First-principles data

With r2SCAN meta-GGA, we obtain for IrZnGe2 (Cmcm, #63) a single-crystal elastic constant C11 of 178 GPa, a single-crystal elastic constant C12 of 115 GPa, a single-crystal elastic constant C13 of 106 GPa, a single-crystal elastic constant C22 of 276 GPa, a single-crystal elastic constant C23 of 79.0 GPa and a single-crystal elastic constant C33 of 243 GPa.

Calculations on P63/mmc MoSe2(0001) on Pm-3m CsPbCl3(100) with r²SCAN+rVV10 with HSE06 band edges yield a VBO (MoSe2 relative to CsPbCl3) of -0.548 eV and a CBO (MoSe2 relative to CsPbCl3) of -0.699 eV.

Calculations on C5H10N2O6 (P21, #4) with r²SCAN+rVV10 yield a shear elastic modulus of 4.5 GPa, a Young's modulus of elasticity of 12.3 GPa, a Poisson ratio of 0.37, a mass density of 1.64 g/cm3, a bulk modulus −V(∂P/∂V) of 15.8 GPa and an elastic anisotropy (universal index) of 7.7.

With r2SCAN meta-GGA, we obtain for TaMnCoAl (F-43m, #216) (T/K = 600) a phonon frequency at which cumulative κ_lat reaches 50% of the total of 77 1/cm and a phonon frequency at which cumulative κ_lat reaches 90% of the total of 169 1/cm.

With SOGGA, we obtain for C8H10N2O6 (P1, #1) (+2.4% strain applied along the [100] axis) an electron effective mass m* of 5.19 m_e.

Calculations on CsCeZnTe3 (Cmcm, #63) with r²SCAN+rVV10 yield an electron effective mass m* of 16.00 m_e.

With r²SCAN+rVV10, we obtain for BiSb2As (R3m, #160) an electronic density of states at the Fermi level N(E_F) of 0.17 per eV per atom.

Calculations on Li2AgSn (Fm-3m) with r2SCAN meta-GGA yield an absorptive part of the interband relative permittivity at 0.5 eV of 28, an absorptive part of the interband relative permittivity at 0.75 eV of 26, an absorptive part of the interband relative permittivity at 1 eV of 9.9, an absorptive part of the interband relative permittivity at 1.25 eV of 4.1, an absorptive part of the interband relative permittivity at 1.5 eV of 9.0 and an absorptive part of the interband relative permittivity at 2 eV of 13.

With r2SCAN meta-GGA, we obtain for NbAs2 (C2/m) an absorptive part of the interband relative permittivity at 3 eV of 24 and an absorptive part of the interband relative permittivity at 5 eV of 17.

Calculations on Mg5ZnN4 (Pmmn, #59) with r2SCAN meta-GGA yield an ion-clamped dielectric constant of 5.29, an ionic dielectric constant of 8.70, a real part of the refractive index of 2.30, a birefringence δ of 0.104, a sub-gap reflectivity R of 0.155 and an electronic polarizability of 17.0 Å³ per formula unit.

Calculations on BaAl2O4 (P6322, #182) with HSE06+BSE yield a binding energy E_bind of the lowest momentum-direct exciton of 0.876 eV and a refractive index n at 589 nm with electron-hole interaction of 1.747. As measured, BaAl2O4 (P63) has a refractive index of 1.683 (at 589 nm).

Calculations on Dy2BiO2 (I4/mmm, #139) with r2SCAN meta-GGA yield a hyperbolic spectral bandwidth Δ(ħω) of 1.98 eV and an average interband contribution to Im(ε) in the 800–2500 nm range of 1.9.

With r²SCAN+rVV10, we obtain for CsK5I6 (C2/m, #12) a volume of 45.2 Å^3/atom.

With DFT-LDA, we obtain for MgAl2Se4 (R-3m, #166) (remark: doubtful: it includes the strain energy of another functional's geometry) a formation enthalpy of -0.94 eV per atom.

With r2SCAN meta-GGA, we obtain for LaAgZn11 (C2/m, #12) a position of the reflectivity dip of 720 nm and a dip reflectivity R_dip of 68 %.

With r2SCAN meta-GGA, we obtain for Pd7InSb2P2 (I4/mmm, #139) a lightness (L*) of 85, a CIELAB a* of 1, a CIELAB yellow-blue coordinate b* of 3 and a chroma in the CIE L*a*b* colour space of 3.

With r2SCAN meta-GGA, we obtain for the (110) surface of AgInS2 (Pna21) (ending in AgS over AgS and InS) a height of occupied surface states above the valence-band maximum (VBM) of 0.30 eV and a direction-averaged surface stress (tensile positive) of -0.4 N/m.

With HSE06 hybrid DFT, we obtain for a Sc substitutional on Al in wurtzite AlN (P63mc, #186) a total magnetization for charge state q = 0 of 0 μ_B.

Calculations on Mg2ZrIr (F-43m, #216) with r2SCAN meta-GGA yield a 4d orbital population per Zr atom (occupied states) of 3.6, an occupied Zr 4d band center relative to the Fermi level of -1.92 eV, a 5d orbital population per Ir atom (occupied states) of 8.2 and an occupied Ir 5d band center relative to the Fermi level of -2.53 eV.

With HSE06 hybrid DFT, we obtain for BaNb2O6 (Pmma, #51) a computed direct gap E_g,dir of 3.878 eV and a median of the energy distribution of optical transitions of 8.193 eV. In experiments on BaNb2O6 (C2221), the band gap is 3.77 eV (powder, diffuse reflectance).

With r²SCAN+rVV10, we obtain for luzonite-type In0.75Ga0.25As (P-43m, #215) (T/K = 600) a median free path of the heat carriers of 120 nm, a median heat-carrier speed of 2.3 km s⁻¹ and a median relaxation time of heat-carrying phonons of 53 ps.

Calculations on the La-F pair (La(Ca)–F(i)) in fluorite CaF2 with r2SCAN meta-GGA (remark: the host may rearrange around La_Ca–F_i(-1); the host may rearrange around La_Ca–F_i(-2)) yield a (-/2-) double acceptor level above the valence band of 8.22 eV.

Calculations on Ca2NiSn3 (Fmmm, #69) with r2SCAN meta-GGA yield a partial DOS of Ca 3d states at E_F per eV and Ca atom of 0.32, a partial DOS of Ni 3d states at E_F per eV and Ni atom of 0.63, a partial DOS of Sn 5s states at E_F per eV and Sn atom of 0.009 and a partial DOS of Sn 5p states at E_F per eV and Sn atom of 0.42.

Calculations on RbInTe (Cmcm, #63) with r²SCAN+rVV10 yield an electronic density of states at the Fermi level N(E_F) of 0.025 per eV per atom.